DFT results

Experimentally, unstrained Li2S (Fm-3m) has a highest zone-centre phonon of 373 cm⁻¹ (powder, Raman spectroscopy). When antifluorite Li2S (Fm-3m) (+3% biaxial strain in the (110) plane) is calculated with rev-vdW-DF2 (remark: without LO-TO splitting), the ω_max(Γ) is 373 1/cm.

When HfSnS3 (Pnma) is calculated with r2SCAN meta-GGA (remark: without LO-TO splitting), the ω_max(Γ) is 332 1/cm.

We ran PET-OMAD-S (machine-learned potential) on TiTaAl2 (I4/mmm) (remark: without LO-TO splitting) and found that its ω_max(Γ) is 317 1/cm.

We ran r²SCAN+rVV10 on CsBaSb (Pnma) (remark: without LO-TO splitting) and found that its ω_max(Γ) is 114 1/cm.

When CaCP2 (R-3m) is calculated with DFT-LDA (remark: without LO-TO splitting), the ω_max(Γ) is 1297 1/cm.

Experiment gives unstrained BaO2 (I4/mmm) a highest zone-centre phonon of 843 cm⁻¹ (powder, Raman). When tetragonal BaO2 (+2.4% biaxial strain in the (001) plane, other dimensions held) is calculated with SevenNet-0 (machine-learned potential) (remark: without LO-TO splitting), the ω_max(Γ) is 852 1/cm.

Measurements on MgF2 (rutile, P42/mnm) at ambient pressure find a highest zone-centre phonon of 511.2 cm⁻¹ (single crystal, 300 K, Raman spectroscopy). We ran PET-OMAD-S (machine-learned potential) on rutile MgF2 (at 6 GPa) (remark: without LO-TO splitting) and found that its ω_max(Γ) is 543 1/cm.

Experimentally, CaO (Fm-3m) at ambient pressure has a highest zone-centre phonon of 311 cm⁻¹. When lime (CaO) (at 12 GPa) is calculated with DFT-LDA (remark: without LO-TO splitting), the ω_max(Γ) is 349 1/cm.

We ran Stillinger-Weber (force field) on CdZn2S2Te (P3m1) (remark: without LO-TO splitting) and found that its ω_max(Γ) is 425 1/cm.

When Ga2AlN3 (I-4m2) is calculated with DFT (PBEsol) (remark: without LO-TO splitting), the ω_max(Γ) is 735 1/cm.

When YGa2 (P6/mmm) (on the lattice of YSi2) is calculated with DFT-LDA (remark: without LO-TO splitting), the ω_max(Γ) is 317 1/cm.

When BiTaO4 (C2221) is calculated with r2SCAN meta-GGA (remark: without LO-TO splitting), the ω_max(Γ) is 899 1/cm.

In experiments on Sc2O3 (Ia-3), the highest zone-centre phonon is 669 cm⁻¹ (powder, Raman). When Sc2O3 (P-3m1) is calculated with DFT (PBEsol) (remark: without LO-TO splitting), the ω_max(Γ) is 558 1/cm.

In experiments on NaCl (Fm-3m), the highest zone-centre phonon is 164 cm⁻¹ (film, far-infrared transmission). We ran DFT (PBE) on rocksalt NaCl (Fm-3m) (remark: without LO-TO splitting) and found that its ω_max(Γ) is 151 1/cm.

When CdCl2-type CdBr2 is calculated with r²SCAN+D4 (remark: without LO-TO splitting), the ω_max(Γ) is 163 1/cm.

We ran PET-OMat-S (machine-learned potential) on CuPt (P-6m2) (remark: without LO-TO splitting) and found that its ω_max(Γ) is 229 1/cm.